Calculated properties

## delafossite copper(I) gallium oxide
r²SCAN+U results
calculated least direct gap: 2.71 eV
measured: CuGaO2 (Pna21): band gap = 1.47 eV (powder, diffuse reflectance absorption edge)

## Al2 Ca3 O18 Se6 (space group R$\bar{3}$c, #167)
HSE06 hybrid DFT results
calculated least direct gap: 5.36 eV
calculated band gap with spin-orbit coupling: 5.31 eV

## Cu1 P1 Zn1 (space group C2, #5)
HSE06 hybrid DFT results
calculated least direct gap: 1.53 eV
calculated band gap with spin-orbit coupling: 0.26 eV
calculated least direct gap with spin-orbit coupling: 1.53 eV

## Cr1 H2 O6 Pu1 (space group P$\bar{1}$, #2)
r2SCAN meta-GGA results
calculated least direct gap: 0.27 eV
calculated band gap with spin-orbit coupling: 0.13 eV

## tetragonal scheelite bismuth orthovanadate
LAK results
calculated least direct gap: 2.75 eV

## Mg1 N4 Sr2 W1 (space group Pmmn, #59)
HSE06 hybrid DFT results
calculated least direct gap: 2.69 eV
calculated band gap with spin-orbit coupling: 2.69 eV
calculated least direct gap with spin-orbit coupling: 2.69 eV

## C6 Sc6 U1 (space group R$\bar{3}$, #148)
HSE06 hybrid DFT results
calculated least direct gap: 1.36 eV

## Br5 Ga1 Na4 (space group C2/m, #12)
HSE06 hybrid DFT results
calculated least direct gap: 4.46 eV
calculated band gap with spin-orbit coupling: 4.24 eV